Calculated properties

crystal	space group	case	method	remark	result	observed
Li2ScIrO6	P2_1/c	-	r²SCAN	-	cohesion energy calculated with SO coupling 4.94 eV per atom	-
ErAu2	I4/mmm	-	GGA-PBEsol	-	volume per atom 19.7 Å3/atom	volume = 19.94 Å³/atom (diffraction)
skutterudite iridium triarsenide	-	V_{As} defect	r2SCAN with HSE06 band edges	further charges may be stable	unpaired electron count at charge -1 2; unpaired electron count at charge -2 1	-
Sc2AgSn	P4/mmm	-	r²SCAN	-	R(450 nm) 41 %; R(550 nm) 41 %; R(633 nm) 41 %; R(650 nm) 42 %	-
SrMg5Te6	C2/m	-	HSE06	-	a 7.428 angstrom; lattice constant b 12.89 angstrom; unit-cell edge length c 7.420 angstrom; ρ 4.834 g/cm³; average nearest-neighbor distance ⟨d_NN⟩ 2.923 angstrom; lattice angle β of the conventional cell 109.5 degrees	-
Ag5PtCl12	P-1	-	r2SCAN+rVV10 shifted to the HSE06 gap	-	calculated onset–gap separation (E_onset − E_gap) 0.05 eV; direct absorption edge (α = 10 μm⁻¹) 1.35 eV; absorption coefficient at 589 nm from direct transitions 10 per μm; ideal solar cell efficiency for a 0.5 μm thick absorber with direct absorption only 31.1 %	-
Zn2InSbO6	R3	-	r2SCAN+rVV10	-	volume per atom 11.2 Å3/atom	-
P4/nmm NdSF(001) on P21/c La2Si2O7(001)	-	-	r2SCAN+rVV10 with HSE06 band edges	4f levels left out	valence band lineup (film measured from the substrate) 1.45 eV; conduction band lineup (film measured from the substrate) -3.44 eV	-
BiCuO2	P2_1/m	F_{O} defect, atomic position 2e: 0.12, 0.25, 0.7	r2SCAN+rVV10 with HSE06 band edges	-	(-/+) thermodynamic transition level above the valence band edge 1.63 eV; (-/+) thermodynamic transition level below the conduction band edge 0.20 eV	-
ordered CuGaTe1.5Se0.5	C2	-	r²SCAN	-	per-axis u_rms of Te at T = 0 K 3.8 pm; per-axis u_rms of Te at room temperature 9.7 pm	-
Ca2Ir2P	C2/c	-	r²SCAN	-	ε_2^inter(3 eV) 10; ε_2^inter(5 eV) 6.8	-
Sr3Al3TaSi2O14	P321	-	r²SCAN	-	static dielectric constant 10.9	-